Simulation summary

According to DFT (PBEsol), Sc₂ZnN (#63) has a N(E) within ~0.2 eV of E_F of 0.470 states/eV per atom.
According to DFT (r2SCAN), Ba9Ta2(N3)N9 (P-1) has a m*_h (14° off [101̄]) of 6.5 m_e, a m*_h (18° off [11̄1]) of 13 m_e and a hole effective mass at 13° from the b axis of 21 m_e.
According to r2SCAN with HSE06 band edges, Mgᵢ in LiNbO3-type magnesium metastannate (remark: further charges may be stable) has a double donor level (+1/+2) above E_v of 3.98 eV, a double donor level (+1/+2) below E_c of 0.16 eV, a donor level (0/+1) above E_v of 4.10 eV and a donor level (0/+1) below E_c of 0.04 eV.
At the DFT (r2SCAN) level, In3Ga4Sn4 (Amm2) shows a volume per atom of 24 Å3/atom.
According to DFT (r2SCAN), Y₄ZrAs₅ (#87) has an elastic constant C11 of 198 GPa, an elastic constant C12 of 44.9 GPa, an elastic constant C13 of 28.5 GPa, an elastic constant C33 of 212 GPa, an elastic constant C44 of 47.1 GPa and an elastic constant C66 of 63.5 GPa.
At the DFT (r2SCAN) level, CsBiO₂ (#15) shows an elastic constant C44 of 12.9 GPa, an elastic constant C55 of 27.4 GPa, an elastic constant C66 of 8.5 GPa, an elastic constant C15 of -1.2 GPa, an elastic constant C25 of 2.2 GPa and an elastic constant C35 of -8.1 GPa.
According to DFT (r2SCAN), YCu₂In₃ (#191) has a formation energy from the elements of -0.2 eV per atom.
At the DFT (r2SCAN) level, K2LiReO4 (I-4) shows an electron DOS effective mass of 8.0 m_e, a conduction-band effective DOS at 300 K of 5.7e+20 per cm³, an energy distance from the lowest conduction band to the next of 0.22 eV, a m_h* of 7.0 m_e, a m_dh* of 16 m_e and an effective valence band density of states (300 K) of 1.6e+21 per cm³.
According to DFT (r2SCAN), Ti3Mn2In (P4/mmm) has a reflectivity for light of wavelength 450 nm of 61 %, a reflectivity for light of wavelength 550 nm of 60 %, a reflectivity for light of wavelength 633 nm of 57 % and a reflectivity for light of wavelength 650 nm of 57 %.
According to r2SCAN+U, Bi₂CuO₄ (copper bismuthate) (#108) has a Bader partial charge averaged over Bi sites of 1.80 e, a Bader partial charge averaged over Cu sites of 1.13 e and a Bader partial charge averaged over O sites of -1.18 e.
At the DFT (r2SCAN) level, EuNi₂P₂ (#139) shows a d ln M/d ln V of 0.06 and a bulk modulus B of 113 GPa. In experiments on EuNi2P2 (I4/mmm), the bulk modulus is 103 GPa (single crystal, single-crystal XRD in diamond anvil cell).
According to DFT (r2SCAN), a-Sn₂Ta₂O₉ in contact with GaN (remark: a learned potential made the glass) has a dielectric layer mass density of 6.648 g/cm³ and an insulator ε_∞ of 3.878.
At the r2SCAN+rVV10 level, Au(111)/O-terminated PtCoO₂(0001) (delafossite type) shows a work of interfacial separation per unit area of 1.72 J m-2, an effective work of adhesion min(W_sep, 2γ_metal) of 1.72 J m-2 and an interfacial separation of 2.27 Å.
At the r2SCAN+rVV10 level, Ba₃Sb₂O (#55) (calculated at 300 K) shows a cubic anharmonicity of the forces at classical thermal amplitudes as a percentage of the harmonic term of 22, a 100 × τ_4ph⁻¹/τ_total⁻¹ for heat-carrying modes of 7 and a coherences' conductivity κ_C as a percentage of total lattice thermal conductivity of 13.
At the hybrid DFT (HSE06) level, a (101)-oriented surface of ZrS₃ (zirconium trisulfide) (#11) (terminated by S over S and ZrS, from the bulk band edges) shows an E_vac − E_VBM of 6.4 eV.
At the hybrid DFT (HSE06) level, Ag₂HgGeTe₂Se₂ (#5) shows a calculated E_g of 0.6 eV.
At the r2SCAN+rVV10 level, orthorhombic KNbO₃(010) deposited on cubic SrTiO₃(100), coincidence cell 3 shows an interface separation energy of 1.07 J m-2, a smallest cross-interface atomic separation of 2.01 Å and a dipole potential step across the interface of -0.864 eV.
At the r2SCAN+rVV10 level, AgMgSn₂Te₄ (#10) shows a σ_abs/V for a small spherical nanoparticle in water at λ = 400–700 nm of 7.4 μm²/μm³ and a σ_abs/V for a small spherical nanoparticle in water at λ = 700–1350 nm of 3.9 μm²/μm³.
According to DFT (r2SCAN), glassy Si₀.₇₃Sc₀.₂₇O₁.₃₃₃N₀.₃₅₄ (remark: a learned potential made the glass) has an energy of formation of -2.663 eV per atom.
According to r2SCAN+rVV10, InSbTe₃ (#62) has an indium electric field gradient (V_zz) of -10.3 ×10²¹ V/m², an EFG asymmetry (In) of 0.38, an abs(C_Q) for In of 193 MHz, an In NQR frequency ν_NQR (highest line) of 31.8 MHz, an antimony electric field gradient (V_zz) of -17.2 ×10²¹ V/m² and an EFG asymmetry (Sb) of 0.12.
According to DFT (r2SCAN), Ti₃PdAu (#107) has an elastic shear modulus of 53.7 GPa, an elastic modulus (E) of 143 GPa, a transverse contraction ratio of 0.33, a ρ of 8.92 g/cm³, a bulk modulus B of 140 GPa and a universal anisotropy index A^U of 0.78.
According to DFT (r2SCAN), Ir₆Cd₃Al₂Ga (#65) has a N(E) within ~0.4 eV of E_F of 0.369 states/eV per atom, a highest phonon frequency at q = 0 for the cell used in the calculation of 346.7 cm^-1 and a mixing energy relative to Ir₂CdAl and Ir₂CdGa in the P4/mmm structure of 0.984 meV per atom.
According to MACE-MPA-0 (machine-learned potential), RbCsNa2SeS (Imm2) has a formation energy from the elements of -1.1 eV per atom.
According to DFT (r2SCAN), Rb₄BeP₂ (#166) has an orientationally averaged effective hole mass (harmonic average) of 1.977 m_e.
According to DFT (r2SCAN), Y₂PdZn₁₆ (#160) has a wavelength of the reflectance dip of 570 nm and a dip reflectance of 54 %.
According to DFT (r2SCAN), Ba₂ScPd₄Sn₃ (#115) has a reflectivity for light of wavelength 450 nm of 41 %, a reflectivity for light of wavelength 550 nm of 52 %, a reflectivity for light of wavelength 633 nm of 49 % and a reflectivity for light of wavelength 650 nm of 51 %.
According to DFT (r2SCAN), MgAu₂Sn (#6) has a σ_abs/V for a small spherical nanoparticle in water at λ = 400–700 nm of 13 μm²/μm³ and a σ_abs/V for a small spherical nanoparticle in water at λ = 700–1350 nm of 2.5 μm²/μm³.
At the r2SCAN+U level, a random solid solution of CaV₀.₂₅Mo₀.₇₅O₃ (#62) shows a formation energy from the elements of -2.7 eV per atom.
At the DFT (r2SCAN) level, Pd₅Cu₂Bi (#139) (remark: metallic, and in good metals electrons carry most of the heat) shows a ratio of bulk modulus to shear modulus of 3.71, a longitudinal sound velocity of 4.22 km/s, a v_t of 1.88 km/s, a Debye sound velocity v_D of 2.12 km/s, a Θ_D of 255 K and a theoretical minimum κ_L of 0.72 W/m·K.
At the DFT (r2SCAN) level, Ruddlesden–Popper La₂Ag₂Ti₃O₁₀ shows an E above hull of 38 meV per atom, a cohesive energy E_c of 6.23 eV per atom and a ρ of 6.24 g/cm³.
According to DFT (r2SCAN), Pt2HgPo3 (P-3m1) has an electron-phonon resistivity at 300 K of 69 μΩ-cm.
According to DFT (r2SCAN), Sc₆Ir₅Zn (#71) has a shortest Sc–Ir distance of 2.78 Å and a shortest Sc–Zn distance of 2.81 Å.